{"formula": "Ga3AlN4", "sg": "Pmm2", "case": "neutral Ga-on-Al antisite, 32-atom cell, from the pure elements", "xc": "r²SCAN+rVV10", "energy of formation [eV]": 1.90}
{"formula": "wurtzite-derived zinc antimony nitride", "xc": "r2SCAN", "m_e* [m_0]": 0.09}
{"formula": "K2MgGeO4", "sg": "No. 29", "xc": "at 0 K, r²SCAN", "max. clamped EO coefficient r_ij [pm/V]": 1.26, "clamped (n³r)_max [pm/V]": 5.5, "largest clamped electro-optic figure of merit n³r/ε with ε along the field [pm/V]": 0.70}
{"formula": "CoPdSn4", "sg": "No. 166", "xc": "r2SCAN", "ρλ along the worst axis [×10⁻¹⁶ Ω m²]": 18.7}
{"formula": "InGa3PSb2As", "sg": "No. 25", "case": "-3% uniaxial strain along [001]", "xc": "LDA", "lowest optical phonon frequency at Γ (imaginary shown as negative) [cm⁻¹]": 53.69}
{"formula": "Sr2ZnMoO6", "sg": "No. 12", "xc": "HSE06", "theoretical minimum direct band gap [eV]": 3.77, "theoretical band gap including spin-orbit coupling [eV]": 3.60, "experimental value": "Sr2ZnMoO6 (I4/m): band gap = 2.7 eV (powder, diffuse reflectance)"}
{"formula": "α-alumina", "sg": "No. 167", "case": "Cl_O-v_O associate", "xc": "r2SCAN", "lowest calculated energy vs. the NN pair (charge +3, separation 3.79 Å) [eV]": 0.98, "lowest calculated energy vs. the NN pair (charge +3, separation 3.96 Å) [eV]": 0.27, "lowest calculated energy vs. the NN pair (charge +3, separation 4.34 Å) [eV]": 0.38}
{"formula": "Ta2CoNiB2", "sg": "No. 26", "xc": "PBEsol", "bulk modulus K [GPa]": 299}